[measured] YbNi4As2 (P42/mnm, 14 atoms per cell, powder X-ray diffraction): cell volume V = 195 Å³
[measured] C7H6CuN4 (Cmcm, Z = 4, 298 K, diffraction): cell volume V = 789 Å³
[measured] SnS2 (trigonal, P-3m1, Z = 1): cell volume V = 67 Å³
[measured] Hf (hcp, P63/mmc, 2 atoms per cell, 293 K): cell volume V = 45 Å³
[measured] CsC2O4NH6S2 (P21/c, 64 atoms per cell, diffraction): cell volume V = 832 Å³
[measured] Ba2YInTe5 (Cmc21, 36 atoms per cell, 153 K, X-ray diffraction): cell volume V = 1280 Å³
[measured] HoPO4 (I41/amd, Z = 4, powder X-ray diffraction): cell volume V = 287 Å³
[measured] GeS (Pnma, 8 atoms per cell, diffraction): cell volume V = 163 Å³
[measured] BAs (F-43m, 8 atoms per cell): cell volume V = 109 Å³
[measured] K6MnSe4 (P63mc, 22 atoms per cell, diffraction): cell volume V = 719 Å³
[measured] Sr2CuBr2O2 (I4/mmm, 14 atoms per cell, diffraction): cell volume V = 273 Å³
[measured] Zr3Pt3Sb4 (I-43d, 40 atoms per cell, Guinier powder X-ray diffraction): cell volume V = 820 Å³